Simulation summary

We ran r2SCAN on Al₄Au₃Ca₂Ge₂ [Cmmm, orthorhombic] and found that its number of electrons in occupied 5d states per Au atom is 9.6, its gold 5d band centre (filled states only, Fermi level at zero) is -5.92 eV, its number of electrons in occupied 3p states per Al atom is 2.4, its aluminum 3p band centre (filled states only, Fermi level at zero) is -3.69 eV, its number of electrons in occupied 4s states per Ge atom is 1.5 and its germanium 4s band centre (filled states only, Fermi level at zero) is -8.93 eV.
We ran r2SCAN on crystalline Ta₃Pb in contact with Al₂O₃, interfacial oxygen 7 nm⁻² (remark: a learned potential made the glass; this method failed its lab check) and found that its eWF is 4.378 eV.
We ran r2SCAN on SrPdScSe3 [Cmcm] and found that its ε1 at 633 nm is 9.5 and its imaginary dielectric function ε2(633 nm) is 4.2.
We ran r²SCAN+rVV10 on Rb₄H₂S [I4₁/amd, tetragonal] and found that its E above hull is 34 meV/atom, its cohesive energy (E_coh) is 2.23 eV per atom and its mass density is 2.79 g/cm³.
We ran r²SCAN+rVV10 on SnAg₂SiTe₄ [Fmm2, orthorhombic] and found that its average volume per atom is 31 Å³ per atom.
We ran r2SCAN on TmAuAl [Pnma] and found that its K0 is 109 GPa.
When a Mg dopant on a Ga site in GaCoMn₂ [F4̄3m, cubic] (site fraction 1/8) is calculated with PBEsol (remark: doubtful), the average DOS within approximately ±0.4 eV of the Fermi level is 0.565 states/eV per atom, the degree of spin polarisation around EF is 58.93 %, the net spin magnetic moment per cell is 15.28 μ_B and the largest single-site spin moment (m_max) is 2.622 μ_B.
When Zn₂Rh₃Ba [P6/mmm, hexagonal] is calculated with r2SCAN, the K0 is 119 GPa.
When Ni₃PdCo [R3m, rhombohedral] is calculated with EAM (force field) (remark: without LO-TO splitting), the highest Γ-point phonon frequency is 296 cm⁻¹.
When a Ba-on-Ag antisite in Ag₂BaO₂ [I4₁/amd, tetragonal] (chemical potentials set by the host's decomposition products) is calculated with r²SCAN with HSE06 band edges, the ΔEf(q = 0) with the Fermi energy at the VBM is 3.31 eV and the ΔEf(q = -1) with the Fermi energy at the VBM is 5.99 eV.
When Rh₅HfGe [P4/mmm, tetragonal] is calculated with r2SCAN, the EFG Vzz (Ge) is 3.15 ×10²¹ V/m², the EFG asymmetry parameter η at the Ge site is 0.00, the Ge quadrupolar coupling constant CQ (absolute value) is 14.9 MHz and the highest NQR transition frequency for Ge is 2.48 MHz.
When V₄Ba₁₂O₁₉(1 1 0) surface [C2/m, monoclinic] (top layer O, then 2 O) is calculated with r2SCAN, the work function φ is 2.1 eV.
We ran r²SCAN+D3(BJ)-ATM on the (100) surface of La4Sn2O [I4/mmm] (9.6 Å film) and found that its surface energy per unit area is 1.0 J m-2.
We ran HSE06 on Be2TeSe [P-4m2] and found that its ΔHf is -0.7 eV per atom.
When YScPt4Ga2 [P-6m2] is calculated with r2SCAN, the K0 is 151 GPa.
When amorphous Sn₀.₅₃In₀.₄₇O₁.₇₆₅ is calculated with r²SCAN+rVV10 (remark: a learned potential made the glass), the constant-volume specific heat (harmonic approximation, 500 K) is 0.428 J/g·K and the constant-volume specific heat (harmonic approximation, 600 K) is 0.441 J/g·K.
We ran r2SCAN on a Sr dopant on a Ca site in PtRh₃Ca₂ [R3̄m, rhombohedral] (site fraction 1/8) and found that its substitution energy is 0.5 eV.
We ran r2SCAN on GaPt₉Zr₂ [P4/mmm, tetragonal] and found that its D(EF) with spin-orbit interaction is 0.34 per eV per atom.
We ran HSE06 on CaMg2SnCl8 [P2/m] and found that its calculated band-gap energy is 4.3 eV.
When AcSm₂Cs₃Te₆ [C2/m, monoclinic] is calculated with HSE06 (remark: 4f levels left out), the calculated smallest direct gap is 2.56 eV, the calculated electronic band gap Eg with SOC included is 1.81 eV and the calculated SOC-corrected minimum direct gap is 2.42 eV.
We ran PBEsol on K₂RbAgOI₂ [I4mm, tetragonal] and found that its lowest optical-branch frequency at the BZ center (negative for an imaginary mode) is 15.78 cm⁻¹, its one-third of the trace of the high-frequency dielectric tensor is 3.393, its static refractive index n(0) averaged over directions is 1.842 and its birefringence Δn (ne − no) is 0.111.
We ran r2SCAN on TiMgLi₂O₄ [Pc, monoclinic] and found that its average volume per atom is 11 Å³ per atom.
We ran PBEsol on α-gallium oxide (uniaxially strained by +1.5% along [11̄00]) and found that its lowest optical-branch frequency at the BZ center (negative for an imaginary mode) is 150.1 cm⁻¹, its one-third of the trace of the high-frequency dielectric tensor is 4.470 and its static refractive index n(0) averaged over directions is 2.114. Experimentally, Ga2O3 (R-3c) has a refractive index of 2.01 (film, 269 nm, at 633 nm, spectroscopic ellipsometry). Experimentally, unstrained Ga2O3 (α, corundum, R-3c) has an electronic permittivity of 3.69.
We ran r2SCAN on SnPt4S3Se7 [P3m1] (remark: doubtful: it includes the strain energy of another functional's geometry) and found that its ΔHf is -0.4 eV per atom.
When CdSb2H4F16 [P-1] is calculated with HSE06, the calculated band-gap energy is 7.0 eV.
We ran r2SCAN on NaTiGeP₃O₁₂ [R3̄, rhombohedral] and found that its hole effective mass in the ab plane is 18 m_e and its hole effective mass along the c axis is 20 m_e.
We ran r²SCAN+rVV10 on C₁₀H₁₃Br₂N [Fdd2, orthorhombic] and found that its average volume per atom is 10 Å³ per atom.
We ran HSE06 on CsCl-type strontium telluride and found that its calculated band-gap energy is 1.1 eV. In experiments on SrTe (Fm-3m), the smallest direct gap is 3.6 eV (optical spectroscopy).
We ran r2SCAN on HfZnF₆ [Fm3̄m, cubic] and found that its bulk modulus (K) is 91.9 GPa.
We ran PBEsol + spin-orbit coupling on tin triphosphide [R3̄m, rhombohedral] and found that its ħω_ph at 50% of cumulative ρ(77 K) is 13 meV.
When VSbO2 [C2/m] is calculated with r²SCAN+U, the shear modulus is 54.6 GPa, the Young's modulus of elasticity is 145 GPa, the Poisson's coefficient ν is 0.33, the mass density is 6.14 g/cm³, the bulk modulus (K) is 140 GPa and the universal anisotropy index A^U is 2.0.
When Sn₃CdO₄ [I4mm, tetragonal] (at 4 GPa) is calculated with r²SCAN+D3(BJ), the calculated band-gap energy is 0.5 eV.